Q: What does r²SCAN give for TmRhIn (P-62m) (remark: has imaginary modes; without LO-TO splitting)?
A: The maximum zone-center phonon frequency (no LO-TO splitting) is 189 cm^-1.

Task: estimate the r2SCAN+U result for HfMnSr2O6 (C2/m) (remark: without LO-TO splitting).
Answer: maximum zone-center phonon frequency (no LO-TO splitting) 823 cm^-1

Task: estimate the r²SCAN result for IrRuBaO6 (P312) (remark: without LO-TO splitting).
Answer: maximum zone-center phonon frequency (no LO-TO splitting) 664 cm^-1

Task: estimate the r2SCAN+D3(BJ) result for HfSSe (P63mc) (remark: without LO-TO splitting).
Answer: maximum zone-center phonon frequency (no LO-TO splitting) 316 cm^-1

Q: What does GGA-PBEsol give for calcium indate (P21/m) (remark: without LO-TO splitting)?
A: The maximum zone-center phonon frequency (no LO-TO splitting) is 571 cm^-1.

Task: estimate the r²SCAN result for Ag2MgF4 (I4/mmm) (remark: has imaginary modes; without LO-TO splitting).
Answer: maximum zone-center phonon frequency (no LO-TO splitting) 576 cm^-1

Task: estimate the rVV10 result for ordered GeS0.5Te1.5 (Cm) (biaxially strained by +1.6% in the (001) plane) (remark: doubtful: it relaxed to a cell whose proportions differ from the given one's by over 8%; without LO-TO splitting).
Answer: maximum zone-center phonon frequency (no LO-TO splitting) 337 cm^-1

Q: What does r²SCAN give for ordered SrS0.5Se0.5 (R-3m) (remark: without LO-TO splitting)?
A: The maximum zone-center phonon frequency (no LO-TO splitting) is 212 cm^-1.

Q: What does r2SCAN+rVV10 give for silver nitrite (Imm2) (remark: without LO-TO splitting)?
A: The maximum zone-center phonon frequency (no LO-TO splitting) is 1317 cm^-1.

Task: estimate the PET-OMat-S (machine-learned potential) result for Al4GaN2As3 (I-4m2) (remark: without LO-TO splitting).
Answer: maximum zone-center phonon frequency (no LO-TO splitting) 525 cm^-1

Q: What does HSE give for Ca6SnS8 (Fm-3m) (remark: without LO-TO splitting)?
A: The maximum zone-center phonon frequency (no LO-TO splitting) is 286 cm^-1.

Q: What does GGA-PBEsol give for CuPtW2Nb4 (R-3m) (remark: without LO-TO splitting)?
A: The maximum zone-center phonon frequency (no LO-TO splitting) is 206 cm^-1.

Task: estimate the r2SCAN+rVV10 result for SnCdNa2S4 (I-4) (remark: without LO-TO splitting).
Answer: maximum zone-center phonon frequency (no LO-TO splitting) 356 cm^-1

Q: What does MACE-MPA-0 (machine-learned potential) give for Hg4SSe3 (Cm) (on the lattice of Cd4SSe3) (remark: without LO-TO splitting)?
A: The maximum zone-center phonon frequency (no LO-TO splitting) is 223 cm^-1.

Task: estimate the HSE result for Mo5Al (Cmmm) (remark: without LO-TO splitting).
Answer: maximum zone-center phonon frequency (no LO-TO splitting) 380 cm^-1

Q: What does r2SCAN+U give for Zn3Mn9O16 (P-4m2) (remark: without LO-TO splitting)?
A: The maximum zone-center phonon frequency (no LO-TO splitting) is 666 cm^-1.

Task: estimate the vdW-DF3-opt2 result for SrAs (Immm) (remark: without LO-TO splitting).
Answer: maximum zone-center phonon frequency (no LO-TO splitting) 239 cm^-1

Q: What does r²SCAN give for Sn2Ta (Fddd) (remark: without LO-TO splitting)?
A: The maximum zone-center phonon frequency (no LO-TO splitting) is 208 cm^-1.

Q: What does r²SCAN give for AgCO3 (C2/c) (remark: without LO-TO splitting)?
A: The maximum zone-center phonon frequency (no LO-TO splitting) is 1443 cm^-1.

Task: estimate the PET-OMat-S (machine-learned potential) result for TaV5SiC3 (P3m1) (remark: without LO-TO splitting).
Answer: maximum zone-center phonon frequency (no LO-TO splitting) 688 cm^-1

Task: estimate the r²SCAN result for cesium indium pyrophosphate (P21/c) (remark: without LO-TO splitting).
Answer: maximum zone-center phonon frequency (no LO-TO splitting) 1237 cm^-1

As measured, BaRuO3 (9-layer polytype, R-3m) has a highest zone-centre phonon of 625 cm⁻¹ (single crystal, 300 K, Raman scattering).
Task: estimate the r²SCAN result for cubic perovskite barium ruthenate (remark: without LO-TO splitting).
Answer: maximum zone-center phonon frequency (no LO-TO splitting) 469 cm^-1

Task: estimate the r²SCAN result for Cr3Cu2GeS8 (R-3m) (remark: without LO-TO splitting).
Answer: maximum zone-center phonon frequency (no LO-TO splitting) 384 cm^-1

Q: What does GGA-PBEsol give for Al3AuNb2 (R-3m) (remark: without LO-TO splitting)?
A: The maximum zone-center phonon frequency (no LO-TO splitting) is 534 cm^-1.

Task: estimate the r²SCAN result for TaScSr2O6 (C2/m) (remark: without LO-TO splitting).
Answer: maximum zone-center phonon frequency (no LO-TO splitting) 838 cm^-1

Q: What does r2SCAN+rVV10 give for MgSb2F12 (C2) (remark: without LO-TO splitting)?
A: The maximum zone-center phonon frequency (no LO-TO splitting) is 716 cm^-1.

Q: What does GGA-PBEsol give for AlGa3Sb3As (Pm) (remark: without LO-TO splitting)?
A: The maximum zone-center phonon frequency (no LO-TO splitting) is 330 cm^-1.

Q: What does r²SCAN give for Ho3PON4 (I4/mcm) (remark: has imaginary modes; without LO-TO splitting)?
A: The maximum zone-center phonon frequency (no LO-TO splitting) is 964 cm^-1.

Q: What does PET-OMAD-S (machine-learned potential) give for ZrTaN (P4/nmm) (remark: without LO-TO splitting)?
A: The maximum zone-center phonon frequency (no LO-TO splitting) is 508 cm^-1.

Task: estimate the r2SCAN+rVV10 result for Mo2WTe6 (P-6m2) (remark: without LO-TO splitting).
Answer: maximum zone-center phonon frequency (no LO-TO splitting) 293 cm^-1

Q: What does GGA-PBEsol give for Rh2AgCu3 (P4/mmm) (remark: without LO-TO splitting)?
A: The maximum zone-center phonon frequency (no LO-TO splitting) is 257 cm^-1.

Q: What does r²SCAN give for Fe5Si2B (I4/mcm) (remark: has imaginary modes; without LO-TO splitting)?
A: The maximum zone-center phonon frequency (no LO-TO splitting) is 505 cm^-1.